Simulation summary

According to r²SCAN+rVV10, HfAs2 (space group Pnma) has a mass per unit volume of 9.76 g/cm^3, a formation energy with respect to competing phases of -36 meV atom⁻¹, a cohesion energy of 5.15 eV/atom and a DOS at EF of 0.09 per eV per atom.
In the lab, unstrained GeTe (R3m) shows a Poisson's ratio of 0.27 (resonant ultrasound spectroscopy at room temperature). According to PBEsol, α-GeTe (space group R3m) (+2% biaxial strain in the (0001) plane) has an elastic tensor component C13 of 23.51 GPa, an elastic tensor component C33 of 54.23 GPa, an elastic tensor component C44 of 19.10 GPa, an elastic strain energy of 6.339 meV atom⁻¹, an average in-plane normal stress (+ tensile, − compressive) of 1.895 GPa and a Voigt-Reuss-Hill Poisson ratio ν_VRH of 0.260.
According to r2SCAN, Eu3Lu4O9 (space group C2/m) has a ΔEf of -3.50 eV/atom.
According to r²SCAN+rVV10, RbBe₂(BO₃)F₂ (space group #155) (remark: without LO-TO splitting) has a highest phonon wavenumber at q = 0 (without LO–TO splitting) of 1306 cm-1.
At the r2SCAN level, Au2PdIn (space group P3m1) shows a theoretical energy band gap of 0.00 eV.
Experiment gives PbTe (Fm-3m) at ambient pressure a band gap of 0.29 eV (powder, diffuse reflectance). According to HSE06, rock-salt PbTe (space group Fm-3m) (at 2 GPa) has a theoretical energy band gap of 0.99 eV.
At the HSE06 level, PbCuAsO4 (space group P-1) shows a theoretical energy band gap of 3.29 eV.
According to r2SCAN, HfBe₁₂ (space group #139) has a magnetic moment per atom of 0.00 μB/atom.